When Cs<sub>2</sub>NiTeO<sub>6</sub> (#164) is calculated with DFT (PBEsol), the mean atomic volume is 18.1 Å^3/atom.

When Sr<sub>2</sub>Ni<sub>6</sub>Sn (#12) (-0.5% [100] uniaxial strain) is calculated with DFT (r2SCAN), the mean atomic volume is 16.7 Å^3/atom.

We ran DFT (r2SCAN) on Y7Ni16 (I-42m) and found that its mean atomic volume is 15.4 Å^3/atom.

When MgRh<sub>6</sub>Pt (#12) (under an applied pressure of 5 GPa) is calculated with DFT (r2SCAN), the mean atomic volume is 13.9 Å^3/atom.

We ran DFT (PBEsol) on BeHg2ZnS4 (P3m1) and found that its mean atomic volume is 20.7 Å^3/atom.

We ran r2SCAN+D3(BJ)-ATM+SOC on La<sub>3</sub>Au<sub>3</sub>SbP<sub>2</sub>H<sub>3</sub> (#146) and found that its mean atomic volume is 18.6 Å^3/atom.

We ran MS2 on zinc-blende ZnTe (+2.25% (111) biaxial strain) and found that its mean atomic volume is 28.7 Å^3/atom. Experimentally, unstrained ZnTe (F-43m) has a volume of 28.22 Å³/atom (diffraction).

We ran DFT (PBEsol) on Y<sub>6</sub>Zn<sub>4</sub>AlGa (#12) and found that its mean atomic volume is 22.0 Å^3/atom.

When YAgS<sub>2</sub> (#156) is calculated with r2SCAN+D3(BJ)-ATM, the mean atomic volume is 23.0 Å^3/atom.

When Sc8Ge3SeS4 (R-3m) is calculated with DFT (r2SCAN), the mean atomic volume is 19.4 Å^3/atom.

When Na<sub>4</sub>CuBr<sub>5</sub> (#160) is calculated with DFT (LDA), the mean atomic volume is 28.6 Å^3/atom.

We ran r2SCAN+rVV10 on Ba2AgZn3Bi4 (P-4m2) and found that its mean atomic volume is 28.3 Å^3/atom.